Calculated properties

With r2SCAN, we obtain for the F-vacancy pair (F(O)–V(O)) in alpha-quartz O2Si in P3221, #154 a metastable (+1/+2) CTL above the VBM of 0.37 eV.
Calculations on a monoclinic BiScO3(010)/cubic BaSnO3(110) stack with r2SCAN+rVV10 with HSE06 band edges yield a valence band offset (BiScO3 relative to BaSnO3) of 0.724 eV and a conduction band offset (BiScO3 relative to BaSnO3) of 1.73 eV.
With r2SCAN, we obtain for cubic CuIr4Li3Si4Ti4 in P-43m, #215 a rigidity modulus of 81 GPa and an elastic modulus (E) of 213 GPa.
With r2SCAN with HSE06 band edges, we obtain for a K-for-Ba substitution (K(Ba)) in orthorhombic Ba2GaInO5 in Imma, #74 (in the growth that favours it most) (remark: further charges may be stable) an E_f(q = +1, E_F = E_VBM) of 2.37 eV, an E_f(q = 0, E_F = E_VBM) of 1.42 eV and an E_f(q = -1, E_F = E_VBM) of 1.74 eV.
Calculations on monoclinic As5Ir2O12 in C2/m, #12 with r2SCAN (remark: doubtful: it includes the strain energy of another functional's geometry) yield a formation energy from the elements of -0.9 eV per atom.
With r2SCAN, we obtain for ZrNiRuGa in F-43m a Bader volume averaged over Zr sites of 12.5 Å3, a Bader volume averaged over Ni sites of 13.9 Å3, a Bader volume averaged over Ru sites of 19.1 Å3 and a Bader volume averaged over Ga sites of 13.7 Å3.
Calculations on monoclinic MgO6Pm2Ti in P21/c, #14 with r2SCAN yield an electron DOS effective mass of 3.1 m_0, an effective DOS N_c (T = 300 K) of 1.4e+20 cm^-3, an E_CB2 − E_CB1 of 0.00 eV, an effective mass of holes of 3.4 m_0, a valence-band density-of-states effective mass of 4.7 m_0 and an effective valence band density of states (300 K) of 2.6e+20 cm^-3.
Calculations on the orthorhombic Ge2ON2(110)/trigonal La2O3(01-11) interface with r2SCAN+rVV10 yield a work of separation (WoS) of 1.87 J/m^2, a shortest nearest-neighbor distance across the interface of 1.79 angstrom and a potential step due to the interface dipole of 2.06 eV.
Calculations on quaternary Heusler CoMnNiSn with r2SCAN yield a magnetic moment per atom of 1.5 μB/atom. Experiment gives CoMnNiSn (F-43m) a saturation moment per atom of 1.2 μB (5 K, magnetisation isotherm to 50 kOe).
With r2SCAN, we obtain for La3Se4 deposited on In2AsP(001) an interface energy per unit area of 0.46 J/m^2.
Calculations on the (10-14) surface of PbSnTe2 in R-3m (ending in PbSnTe2 over PbSnTe2, from the bulk band edges) with HSE06 yield a surface IP of 4.4 eV.
With r2SCAN, we obtain for tetragonal Fe3Mn2O2 in I4/mmm, #139 a B_0 of 126 GPa.